Compound & Symmetry & Case & Functional & Remark & Result & expt. \\
\hline
orthorhombic RhSi2 & #64 & - & r2SCAN & - & reflectance (450 nm) 35 %; reflectance (550 nm) 39 %; reflectance (633 nm) 46 %; reflectance (650 nm) 48 % & - \\
antifluorite magnesium methanide & - & +2.25% biaxial strain in the (110) plane, other dimensions held & LDA & without LO-TO splitting & highest zone-center phonon 407 cm⁻¹ & - \\
Pd6Pt2Sn & C2/m & - & r2SCAN & - & field gradient Vzz (Sn) -1.44 ×10²¹ V/m²; field gradient's asymmetry (Sn) 0.75 & - \\
triclinic ordered Sr1.5Ca0.5NiWO6 & #1 & - & r2SCAN+U & - & hole mass (at 22° from [1−1−1]) 3.1 m_e; hole mass (at 22° from [1−11]) 4.7 m_e; hole mass (at 4° from [110]) 10 m_e & - \\
cubic K2SiF6 (111)/rhombohedral Sb2TeSe2 (0001) heterointerface & - & - & r2SCAN+rVV10 with HSE06 band edges & - & valence offset (film less substrate) -4.67 eV; conduction offset (film less substrate) 5.02 eV & - \\
tetragonal HfRu2B2 & #139 & at 4 GPa & HSE06 & - & lowest optical phonon at the zone centre (negative if imaginary) 114.3 cm⁻¹ & - \\
monoclinic AgCrZrS4 & #10 & - & r2SCAN & - & mean field temperature 111 K; magnon bandwidth 34 meV & - \\
monoclinic ordered Ba0.5Sr0.5O2 (001) & #12 & SrO2-terminated, with O beneath, from the bulk band edges & HSE06 & - & surface electron affinity -0.3 eV & - \\
Heusler Ni2CuSn & - & - & r2SCAN & - & nearest neighbours (Ni–Cu) 2.56 Å; nearest neighbours (Ni–Sn) 2.56 Å & - \\
triclinic CrVMoO7 & #2 & - & r2SCAN+U & without LO-TO splitting & highest zone-center phonon 1002 cm⁻¹ & highest zone-centre phonon 982 cm⁻¹ (powder, FT-Raman spectroscopy) \\
rhombohedral KHoS2 & #166 & - & r2SCAN+rVV10 and r2SCAN & - & electron Frohlich coupling 1.91; electron polaron binding 71 meV; electron polaron mass 0.80 m_e; hole Frohlich coupling 2.22; hole polaron binding 83 meV; hole polaron mass 1.3 m_e & - \\
Rb2PdSnBr6 & Fm-3m & - & r2SCAN+rVV10 & - & formation energy -1.2 eV per atom & - \\
hexagonal Ti3Ir2Au3 & #189 & - & r2SCAN & - & states at Fermi level with spin-orbit coupling 0.66 per eV per atom & - \\
rhombohedral ordered In0.5Al0.5P0.75As0.25 & #160 & - & PBEsol & - & volume 23 Å³ per atom & - \\
tetragonal ordered CaS0.25Se0.5Te0.25 & #115 & - & PET-OMAD-S (machine-learned potential) & doubtful: the cell is unstable against strain in DFT & elastic constant C11 30.86 GPa; elastic constant C12 83.78 GPa; elastic constant C13 23.48 GPa; elastic constant C33 19.38 GPa; elastic constant C44 0.21 GPa & - \\
tetragonal cerium(III) vanadate & #141 & - & SCAN & - & spin moment of Ce 0.82 μB & - \\
monoclinic K2H4TeO6 & #15 & - & r2SCAN+rVV10 & - & mean Bader basin volume (K) 20.5 Å³; mean Bader basin volume (H) 1.6 Å³; mean Bader basin volume (Te) 8.7 Å³; mean Bader basin volume (O) 17.1 Å³ & - \\
tetragonal TiMnNi2Ir2Al2 & #115 & - & r2SCAN & - & magnetisation 0.53 T; spin polarisation at Fermi level 12 % & - \\
orthorhombic MgNiAl4 & #63 & - & r2SCAN & - & mean Bader charge (Mg) 1.58 e; mean Bader charge (Ni) -3.86 e; mean Bader charge (Al) 0.57 e & - \\
Li2NpBr6 & P-31m & - & r2SCAN+rVV10 & - & cohesive energy 3.57 eV/atom; density 4.79 g/cm³; formation energy with spin-orbit coupling -1.671 eV/atom & - \\
hexagonal Ta2WReP4 & #187 & - & PBEsol & - & density of states within about 0.2 eV of the Fermi level 0.440 states/eV per atom; shear modulus (Hill average) 130.6 GPa; Young's modulus (Hill average) 331.1 GPa; elastic constant C11 332.3 GPa; elastic constant C12 149.0 GPa; elastic constant C13 184.8 GPa & - \\
orthorhombic AgPd2(PO4)2 & #70 & - & r2SCAN & - & formation energy -1.5 eV per atom & - \\
orthorhombic ordered Ta0.5Nb0.5Au (010) & #35 & 6.3 Å film & r2SCAN & - & density of states within about 0.2 eV of the Fermi level 0.679 states/eV per atom & - \\
rhombohedral AgNi2RuO6 & #146 & - & r2SCAN+U and HSE06 & - & largest longitudinal e 0.83 C/m²; largest longitudinal d 3.9 pC/N; largest shear d 7.0 pC/N; size of hydrostatic d 3.2 pC/N; largest longitudinal g 14.9 mV m/N; largest thickness coupling k2 1.1 % & - \\